First-principles data

- MgO4V2 [R3m]: DFT (PBEsol) (remark: not the ground state; doubtful) atomic volume 10.3 Å³/atom [measured: MgO4V2 (Fd-3m): volume 10.66 Å³/atom (diffraction)]
- CdMn2Br6 [C2/m]: r2SCAN+U+rVV10 b-axis hole effective mass 0.65 m0, mh* (∥ a) 24 m0
- ordered Ga0.75Al0.25Sb [P-43m], electron trapped by its own lattice distortion: r2SCAN+rVV10 (remark: no self-trapped carrier was found) stabilisation energy of the self-trapped state 0.00 eV
- beta-O2Se [Pmc2_1], (100) facet: r2SCAN+rVV10 surface energy γ 0.43 J m⁻²